Computed values

## DyIrGe2 (Immm)
DFT-r2SCAN results
remark: 4f levels left out
energy above the hull (EAH): 0.0 meV per atom
total density of states (TDOS) at EF: 0.28 per eV per atom
unrenormalized Sommerfeld coefficient γ0: 2.64 mJ/(mol K²)
ρ_calc: 11.02 g/cc
E_form (SOC): -0.879 eV/atom

## KPdAs (C2/m)
r2SCAN+rVV10 results
energy above the hull (EAH): 36 meV per atom
cohesive energy: 3.31 eV/atom
total density of states (TDOS) at EF: 0.45 per eV per atom
unrenormalized Sommerfeld coefficient γ0: 3.15 mJ/(mol K²)
ρ_calc: 4.85 g/cc

## Ni3S (No. 5)
DFT-r2SCAN results
energy above the hull (EAH): 120 meV per atom
cohesive energy: 4.38 eV/atom
total density of states (TDOS) at EF: 0.76 per eV per atom
unrenormalized Sommerfeld coefficient γ0: 7.20 mJ/(mol K²)
ρ_calc: 7.39 g/cc

## Ta3Nb4Au (Pmmm)
DFT-r2SCAN results
energy above the hull (EAH): 52 meV per atom
cohesive energy: 6.66 eV/atom
total density of states (TDOS) at EF: 0.94 per eV per atom
unrenormalized Sommerfeld coefficient γ0: 17.68 mJ/(mol K²)
ρ_calc: 12.9 g/cc
E_form (SOC): -0.046 eV/atom

## U2PtC2 (I4/mmm)
DFT-r2SCAN results
energy above the hull (EAH): 0.0 meV per atom
cohesive energy: 6.86 eV/atom
total density of states (TDOS) at EF: 0.63 per eV per atom
unrenormalized Sommerfeld coefficient γ0: 7.50 mJ/(mol K²)
ρ_calc: 14.55 g/cc
E_form (SOC): -0.546 eV/atom
observed: Sommerfeld coefficient 150 mJ/(mol K²)

## Cr7Te8 (No. 12)
DFT-r2SCAN results
energy above the hull (EAH): 6 meV per atom
cohesive energy: 3.26 eV/atom
total density of states (TDOS) at EF: 0.33 per eV per atom
unrenormalized Sommerfeld coefficient γ0: 11.7 mJ/(mol K²)
ρ_calc: 6.28 g/cc
E_form (SOC): -0.417 eV/atom

## ScMnPd6 (No. 123)
DFT-r2SCAN results
energy above the hull (EAH): 10 meV per atom
cohesive energy: 4.59 eV/atom
total density of states (TDOS) at EF: 0.82 per eV per atom
unrenormalized Sommerfeld coefficient γ0: 15.44 mJ/(mol K²)
ρ_calc: 10.03 g/cc

## CrMnRu4Ga2 (No. 123)
DFT-r2SCAN results
energy above the hull (EAH): 0.0 meV per atom
cohesive energy: 4.98 eV/atom
total density of states (TDOS) at EF: 0.74 per eV per atom
unrenormalized Sommerfeld coefficient γ0: 13.92 mJ/(mol K²)
ρ_calc: 10.18 g/cc

## Ta2Ge (Pnma)
DFT-r2SCAN results
energy above the hull (EAH): 6 meV per atom
cohesive energy: 6.98 eV/atom
total density of states (TDOS) at EF: 0.33 per eV per atom
unrenormalized Sommerfeld coefficient γ0: 2.31 mJ/(mol K²)
ρ_calc: 14.27 g/cc
E_form (SOC): -0.396 eV/atom

## UPb3 (No. 221)
DFT-r2SCAN results
energy above the hull (EAH): 0.0 meV per atom
cohesive energy: 3.62 eV/atom
total density of states (TDOS) at EF: 0.62 per eV per atom
unrenormalized Sommerfeld coefficient γ0: 5.84 mJ/(mol K²)
ρ_calc: 12.44 g/cc
E_form (SOC): -0.163 eV/atom
observed: Sommerfeld coefficient 110 mJ/(mol K²), density 12.93 g/cm³ (L12, X-ray density, X-ray powder diffraction), formation enthalpy -80.01 kJ/mol, or -0.2073 eV/atom (298 K, direct reaction)

## ScMnC2 (No. 194)
DFT-r2SCAN results
energy above the hull (EAH): 6 meV per atom
cohesive energy: 6.00 eV/atom
total density of states (TDOS) at EF: 0.28 per eV per atom
unrenormalized Sommerfeld coefficient γ0: 2.60 mJ/(mol K²)
ρ_calc: 4.84 g/cc

## Mg2MnPd6 (No. 136)
DFT-r2SCAN results
energy above the hull (EAH): 20 meV per atom
cohesive energy: 3.99 eV/atom
total density of states (TDOS) at EF: 0.34 per eV per atom
unrenormalized Sommerfeld coefficient γ0: 7.11 mJ/(mol K²)
ρ_calc: 9.04 g/cc

## LaFe4Al8 (No. 139)
DFT-r2SCAN results
energy above the hull (EAH): 0.0 meV per atom
cohesive energy: 4.28 eV/atom
total density of states (TDOS) at EF: 0.49 per eV per atom
unrenormalized Sommerfeld coefficient γ0: 14.9 mJ/(mol K²)
ρ_calc: 4.83 g/cc

## Mg2Ir5AlP2 (No. 127)
DFT-r2SCAN results
energy above the hull (EAH): 95 meV per atom
cohesive energy: 5.54 eV/atom
total density of states (TDOS) at EF: 0.26 per eV per atom
unrenormalized Sommerfeld coefficient γ0: 6.0 mJ/(mol K²)
ρ_calc: 12.55 g/cc
E_form (SOC): -0.571 eV/atom

## Sc4AgZnAl2 (No. 166)
DFT-r2SCAN results
energy above the hull (EAH): 7 meV per atom
cohesive energy: 3.86 eV/atom
total density of states (TDOS) at EF: 0.66 per eV per atom
unrenormalized Sommerfeld coefficient γ0: 12.48 mJ/(mol K²)
ρ_calc: 4.34 g/cc

## Zr3Ni2CuAl3 (No. 189)
DFT-r2SCAN results
energy above the hull (EAH): 36 meV per atom
cohesive energy: 5.15 eV/atom
total density of states (TDOS) at EF: 0.46 per eV per atom
unrenormalized Sommerfeld coefficient γ0: 9.81 mJ/(mol K²)
ρ_calc: 6.14 g/cc

## MgHf2Ga9 (No. 123)
DFT-r2SCAN results
energy above the hull (EAH): 73 meV per atom
cohesive energy: 3.57 eV/atom
total density of states (TDOS) at EF: 0.39 per eV per atom
unrenormalized Sommerfeld coefficient γ0: 10.9 mJ/(mol K²)
ρ_calc: 8.20 g/cc
E_form (SOC): -0.240 eV/atom

## La6Ir3Cu (No. 11)
DFT-r2SCAN results
energy above the hull (EAH): 28 meV per atom
cohesive energy: 5.49 eV/atom
total density of states (TDOS) at EF: 0.62 per eV per atom
unrenormalized Sommerfeld coefficient γ0: 14.5 mJ/(mol K²)
ρ_calc: 8.24 g/cc
E_form (SOC): -0.576 eV/atom

## Ni3Sn4 (No. 166)
DFT-r2SCAN results
energy above the hull (EAH): 12 meV per atom
cohesive energy: 4.02 eV/atom
total density of states (TDOS) at EF: 0.35 per eV per atom
unrenormalized Sommerfeld coefficient γ0: 5.81 mJ/(mol K²)
ρ_calc: 8.48 g/cc
E_form (SOC): -0.164 eV/atom
observed: Ni3Sn4 (C2/m): density 8.65 g/cm³ (298 K), formation enthalpy -168 kJ/mol (solution calorimetry in liquid tin)

## Ca2Pt4Ga3 (No. 64)
DFT-r2SCAN results
energy above the hull (EAH): 6 meV per atom
cohesive energy: 4.91 eV/atom
total density of states (TDOS) at EF: 0.33 per eV per atom
unrenormalized Sommerfeld coefficient γ0: 7.02 mJ/(mol K²)
ρ_calc: 11.06 g/cc
E_form (SOC): -0.940 eV/atom

## MgGa6Al2 (No. 15)
DFT-r2SCAN results
energy above the hull (EAH): 90 meV per atom
cohesive energy: 2.84 eV/atom
total density of states (TDOS) at EF: 0.28 per eV per atom
unrenormalized Sommerfeld coefficient γ0: 5.94 mJ/(mol K²)
ρ_calc: 5.03 g/cc

## Ba3Pd2O7 (I4/mmm)
DFT-r2SCAN results
energy above the hull (EAH): 90 meV per atom
cohesive energy: 4.63 eV/atom
total density of states (TDOS) at EF: 0.56 per eV per atom
unrenormalized Sommerfeld coefficient γ0: 15.8 mJ/(mol K²)
ρ_calc: 6.96 g/cc

## Zr6PdAu5 (C2/m)
DFT-r2SCAN results
energy above the hull (EAH): 64 meV per atom
cohesive energy: 5.16 eV/atom
total density of states (TDOS) at EF: 0.69 per eV per atom
unrenormalized Sommerfeld coefficient γ0: 19.6 mJ/(mol K²)
ρ_calc: 11.61 g/cc
E_form (SOC): -0.581 eV/atom

## Y3CuIn3Ge2 (No. 189)
DFT-r2SCAN results
energy above the hull (EAH): 47 meV per atom
cohesive energy: 4.13 eV/atom
total density of states (TDOS) at EF: 0.41 per eV per atom
unrenormalized Sommerfeld coefficient γ0: 8.64 mJ/(mol K²)
ρ_calc: 6.88 g/cc

## Y2CoRhGa (No. 44)
DFT-r2SCAN results
energy above the hull (EAH): 67 meV per atom
cohesive energy: 4.85 eV/atom
total density of states (TDOS) at EF: 0.55 per eV per atom
unrenormalized Sommerfeld coefficient γ0: 6.50 mJ/(mol K²)
ρ_calc: 7.05 g/cc

## Ca2Ni3ZnSi4 (No. 115)
DFT-r2SCAN results
energy above the hull (EAH): 26 meV per atom
cohesive energy: 4.39 eV/atom
total density of states (TDOS) at EF: 0.43 per eV per atom
unrenormalized Sommerfeld coefficient γ0: 10.1 mJ/(mol K²)
ρ_calc: 4.67 g/cc

## MnPtGe (No. 187)
DFT-r2SCAN results
energy above the hull (EAH): 61 meV per atom
cohesive energy: 4.71 eV/atom
total density of states (TDOS) at EF: 0.35 per eV per atom
unrenormalized Sommerfeld coefficient γ0: 2.46 mJ/(mol K²)
ρ_calc: 11.55 g/cc
E_form (SOC): -0.429 eV/atom

## LaZrZn4 (No. 191)
DFT-r2SCAN results
energy above the hull (EAH): 6 meV per atom
cohesive energy: 2.97 eV/atom
total density of states (TDOS) at EF: 0.57 per eV per atom
unrenormalized Sommerfeld coefficient γ0: 7.98 mJ/(mol K²)
ρ_calc: 6.75 g/cc

## Ce2GeTaN5 (No. 36)
DFT-r2SCAN results
energy above the hull (EAH): 55 meV per atom
cohesive energy: 6.10 eV/atom
total density of states (TDOS) at EF: 0.37 per eV per atom
unrenormalized Sommerfeld coefficient γ0: 7.83 mJ/(mol K²)
ρ_calc: 8.62 g/cc

## Fe2Rh3Pd (No. 123)
DFT-r2SCAN results
energy above the hull (EAH): 42 meV per atom
cohesive energy: 5.09 eV/atom
total density of states (TDOS) at EF: 0.45 per eV per atom
unrenormalized Sommerfeld coefficient γ0: 6.30 mJ/(mol K²)
ρ_calc: 10.48 g/cc

## La3Co2Sn7 (Cmmm)
DFT-r2SCAN results
energy above the hull (EAH): 4 meV per atom
cohesive energy: 4.22 eV/atom
total density of states (TDOS) at EF: 0.60 per eV per atom
unrenormalized Sommerfeld coefficient γ0: 17.0 mJ/(mol K²)
ρ_calc: 7.64 g/cc
E_form (SOC): -0.552 eV/atom

## LaPtZnGa2 (No. 44)
DFT-r2SCAN results
energy above the hull (EAH): 25 meV per atom
cohesive energy: 4.18 eV/atom
total density of states (TDOS) at EF: 0.44 per eV per atom
unrenormalized Sommerfeld coefficient γ0: 5.15 mJ/(mol K²)
ρ_calc: 9.05 g/cc
E_form (SOC): -0.818 eV/atom